First-principles data

1. Mn₃Au₄ (space group I4/mmm, no. 139): DFT (r2SCAN) bulk modulus 119 GPa
2. YAsO4 (space group P21/c): DFT (r2SCAN) bulk modulus 178 GPa [measured: YAsO4 (zircon, I41/amd): bulk modulus = 142 GPa (powder, 300 K, high-pressure XRD)]